With r2SCAN + spin-orbit coupling, we obtain for NiPt2Cu2 (space group C2/m) a spin magnetization μ₀M of 0.21 T.
With r2SCAN + spin-orbit coupling, we obtain for orthorhombic MnFe₄Si₃ (space group Amm2, orthorhombic) a spin magnetization μ₀M of 1.31 T. Measurements on MnFe4Si3 (alloy, P63/mcm) find a saturation moment per atom of 0.9523 μB (20 K, vibrating-sample magnetometry).
With r2SCAN + spin-orbit coupling, we obtain for CrFe14Co (space group Cmmm) a spin magnetization μ₀M of 2.19 T.
Calculations on tetragonal FeRh₆Cu (space group P4/mmm, tetragonal) with r2SCAN + spin-orbit coupling yield a spin magnetization μ₀M of 0.59 T.
With r2SCAN + spin-orbit coupling, we obtain for rhombohedral LaV₂Fe₉ (space group R3̄m, rhombohedral) a spin magnetization μ₀M of 1.10 T.
Calculations on tetragonal TaNi₈ (space group I4/mmm, tetragonal) with r2SCAN + spin-orbit coupling yield a spin magnetization μ₀M of 0.30 T.
Calculations on tetragonal Ni₂CuAu (space group I4̄m2, tetragonal) with r2SCAN + spin-orbit coupling yield a spin magnetization μ₀M of 0.30 T.
Calculations on Ni2VGe (space group P4/mmm) with r2SCAN + spin-orbit coupling yield a spin magnetization μ₀M of 0.58 T.
With r2SCAN + spin-orbit coupling, we obtain for tetragonal V₅WRu₄ (space group P4/mmm, tetragonal) a spin magnetization μ₀M of 0.20 T.
With r2SCAN + spin-orbit coupling, we obtain for monoclinic Co₂Ni (space group C2/m, monoclinic) a spin magnetization μ₀M of 1.61 T.
Calculations on rhombohedral CrVSe₃ (space group R3̄, rhombohedral) with r2SCAN + spin-orbit coupling yield a spin magnetization μ₀M of 0.58 T.
Calculations on cubic MnFeNiAl (space group F4̄3m, cubic) with r2SCAN + spin-orbit coupling yield a spin magnetization μ₀M of 0.90 T.
Calculations on orthorhombic TaFe₅Pt₆ (space group Cmmm, orthorhombic) with r2SCAN + spin-orbit coupling yield a spin magnetization μ₀M of 1.11 T.
Calculations on Rb2KVI6 (space group R-3) with r2SCAN + spin-orbit coupling yield a spin magnetization μ₀M of 0.06 T.
With r2SCAN + spin-orbit coupling, we obtain for Ti6Fe5Ir (space group Cmmm) a spin magnetization μ₀M of 0.10 T.
Calculations on cubic spinel CdCr₂O₄ with r2SCAN + spin-orbit coupling yield a spin magnetization μ₀M of 0.87 T.
With r2SCAN + spin-orbit coupling, we obtain for Mn2Fe4Ga2C (space group P4/mmm) a spin magnetization μ₀M of 1.77 T.
With r2SCAN + spin-orbit coupling, we obtain for orthorhombic Ni₁₄RhCu (space group Amm2, orthorhombic) a spin magnetization μ₀M of 0.73 T.
Calculations on orthorhombic Ni₅Pt₆Sn (space group Immm, orthorhombic) with r2SCAN + spin-orbit coupling yield a spin magnetization μ₀M of 0.41 T.
With r2SCAN + spin-orbit coupling, we obtain for triclinic C₁₈H₃₂MnN₂O₈P₂ (space group P1̄, triclinic) a spin magnetization μ₀M of 0.10 T.
With r2SCAN + spin-orbit coupling, we obtain for orthorhombic CoRh₆Pt₅ (space group Immm, orthorhombic) a spin magnetization μ₀M of 0.42 T.
With r2SCAN + spin-orbit coupling, we obtain for tetragonal FeCo₁₅Ni₄ (space group P4/mmm, tetragonal) a spin magnetization μ₀M of 1.80 T.
Calculations on Hf2Cr3Ir (space group P63/mmc) with r2SCAN + spin-orbit coupling yield a spin magnetization μ₀M of 0.19 T.
With r2SCAN + spin-orbit coupling, we obtain for tetragonal NbNiIrAl (space group I4̄m2, tetragonal) a spin magnetization μ₀M of 0.21 T.